Calculated properties

r2SCAN predicts that Sn$_3$Se$_2$I$_2$ in C2/m, #12 has an energy of formation of -0.52 eV/atom.
r²SCAN+rVV10 predicts that Bi$_2$AlS$_4$Cl in C2/m, #12 has a computed least direct gap of 2.17 eV and a computed band gap with spin-orbit coupling of 1.76 eV.
r2SCAN gives Ca$_2$PdPt$_4$Ga$_3$ in P$\bar{4}$m2, #115 an absorption of a small sphere in water (400 to 700 nm) of 20 μm²/μm³ and an absorption of a small sphere in water (700 to 1350 nm) of 5.1 μm²/μm³.
Measurements on VRu (CsCl type, Pm-3m) find a band gap of 0 eV (a metal, no gap). r2SCAN gives VRu in Pmma, #51 a computed band gap of 0.00 eV.
r2SCAN predicts that Sc$_6$CSe$_5$ in C2/m, #12 (remark: metallic, and in good metals electrons carry most of the heat) has a bulk over shear modulus of 1.59, a longitudinal sound speed of 5.75 km/s, a transverse sound speed of 3.36 km/s, a mean sound speed of 3.73 km/s, a Debye temperature of 415 K and a minimum lattice thermal conductivity of 0.97 W/(m K).
a dielectric-dependent hybrid with spin–orbit coupling predicts that KTa$_{0.75}$Sb$_{0.25}$O$_3$/Sr$_{0.5}$Ca$_{0.5}$SnO$_3$ on a (001) SrTiO$_3$ substrate has a hole barrier from the first layer into the second of 0.138 eV, a computed first layer's gap of 4.285 eV and a computed second layer's gap of 4.999 eV.
HSE06 predicts that Ba$_3$YSn$_2$O$_9$ in P$\bar{3}$m1, #164 has a computed gap of one spin of 4.70 eV.
revTPSS predicts that Al$_6$PAs$_2$Sb$_3$ in P3m1, #156 has a hole mass (harmonic mean over directions) of 0.288 m_e.
Experimentally, C6H6N4O2 (P-1) has a volume of 9.31 Å³/atom (153 K, diffraction). rVV10 predicts that C6H6N4O2 in P-1 (remark: doubtful: the cell isn't fully relaxed) has a volume of 9.1 Å³/atom.
r²SCAN+rVV10 gives the interface between Rh(001) and YVO$_4$(100) (remark: this method failed a lab check: a work of adhesion's change between two substrates) a work of separation of 1.22 J/m², a work of adhesion (at most twice the metal's surface energy) of 1.22 J/m² and a contact angle of 127 degrees.
r2SCAN gives PdCu$_6$Al$_7$ in P2/m, #10 an energy of formation of -0.30 eV/atom.
r²SCAN+rVV10 predicts that Pa$_2$ICl$_8$ in C2/m, #12 has a magnetisation of 0.030 T.
r²SCAN+rVV10 predicts that glassy Ta$_{0.85}$Al$_{0.15}$O$_{2.35}$ (remark: a learned potential made the glass) has a density of 7.03 g/cm³.
Measurements on N2 (solid) find a cohesive energy of 4.91 eV per atom. Measurements on N2 (solid, Pa-3) find a density of 1.026 g/cm³ (solid, low temperature). r²SCAN+rVV10 predicts that N in R$\bar{3}$c, #167 has an energy above hull of 0.0 meV/atom, a cohesive energy of 4.84 eV/atom and a density of 1.15 g/cm³.
r²SCAN+rVV10 gives a film of Au(111) on SnO$_2$(100), lattice match 3 (remark: this method failed a lab check: work of separation) a work of separation of 0.805 J/m².
r2SCAN predicts that the (100) face of antiperovskite Mn$_3$IrN in Pm$\bar{3}$m, #221 (MnIr-terminated, with Mn$_2$N beneath) has a work function of 4.63 eV.
r²SCAN with HSE06 band edges gives a Zr$_{\mathrm{Y}}$ center in YCuS$_2$ in Pnma, #62 (optimal growth conditions for forming the defect) a formation energy with Fermi level in mid gap of 0.54 eV.
r2SCAN predicts that Y$_3$RhIr$_2$In$_3$ in P$\bar{6}$2m, #189 has an interband ε2 (0.5 eV) of 92, an interband ε2 (0.75 eV) of 65, an interband ε2 (1 eV) of 30, an interband ε2 (1.25 eV) of 28, an interband ε2 (1.5 eV) of 22 and an interband ε2 (2 eV) of 13.
r²SCAN+U gives Li3Co3FeO8 in C2/m a field gradient Vzz (Fe) of 17.6 ×10²¹ V/m² and a field gradient's asymmetry (Fe) of 0.27.
r2SCAN gives NaYS$_2$ in R3m, #160 an energy of formation of -2.12 eV/atom.
HSE06 predicts that K$_2$H(BH$_4$) in Imm2, #44 has a computed least direct gap of 4.90 eV and a computed band gap with spin-orbit coupling of 4.90 eV.
r2SCAN gives RuSbS in P2$_1$/c, #14 a vibrational free energy (50 K) of 42 meV/atom, a vibrational free energy (100 K) of 40 meV/atom, a vibrational free energy (200 K) of 28 meV/atom, a vibrational free energy (298 K) of 5 meV/atom, a vibrational free energy (600 K) of -105 meV/atom and a vibrational free energy (1000 K) of -309 meV/atom.
SevenNet-0 (machine-learned potential) gives CrTiNbN$_3$ in I4mm, #107 (remark: not the ground state; without LO-TO splitting) a top optical phonon of 535 cm-1.
r2SCAN gives MgCN$_2$ in R$\bar{3}$m, #166 a mean Bader charge (Mg) of 1.75 e, a mean Bader charge (C) of 1.80 e and a mean Bader charge (N) of -1.78 e.